First-principles data

With r2SCAN+D3(BJ), we obtain for HfSeS in P-3m1 an atomic volume of 23.6 Å3/atom.
With PET-OMAD-S (machine-learned potential), we obtain for Ti3Ir2Pt in P4/mmm an atomic volume of 14.8 Å3/atom.
Measurements on BaCa2Si3O9 (P-1) find a volume of 13.19 Å³/atom (diffraction). With HSE06, we obtain for walstromite (BaCa2Si3O9) an atomic volume of 13.4 Å3/atom.
Calculations on Y2AsN in P4/mmm (at 10 GPa) with vdW-DF3-opt2 yield an atomic volume of 18.1 Å3/atom.
With r2SCAN, we obtain for Tl2LiMnH6 in No. 164 an atomic volume of 12.9 Å3/atom.
With r2SCAN+U, we obtain for Rb2ZnCo3F12 in P-1 an atomic volume of 15.1 Å3/atom.
Calculations on Cs3NaAg2P2 in No. 6 with r2SCAN+rVV10 yield an atomic volume of 32.1 Å3/atom.
Calculations on TlAlS2 in No. 15 with r2SCAN+rVV10 yield an atomic volume of 24.5 Å3/atom.
Calculations on Ba2CuMgMn2F14 in P-1 with r2SCAN+U yield an atomic volume of 13.2 Å3/atom.
Calculations on Y6Rh2Sn in No. 71 with r2SCAN yield an atomic volume of 26.4 Å3/atom.
Experiment gives BaCaGa4O8 (Imm2) a volume of 14.01 Å³/atom (293 K, diffraction). Calculations on BaCaGa4O8 in No. 44 with PBEsol yield an atomic volume of 13.8 Å3/atom.
With r2SCAN, we obtain for LiLa2BiO6 in P21/c an atomic volume of 13.7 Å3/atom.
Calculations on Cs2BeH4 in No. 62 with r2SCAN yield an atomic volume of 19.4 Å3/atom.
With r2SCAN+rVV10, we obtain for a random alloy of Mo0.5Ta0.5Se2 in P63/mmc an atomic volume of 21.5 Å3/atom.
With r2SCAN+rVV10, we obtain for Ba9Bi2Te6 in No. 14 an atomic volume of 44.9 Å3/atom.
With r2SCAN, we obtain for Y2NiGa3 in No. 156 an atomic volume of 19.6 Å3/atom.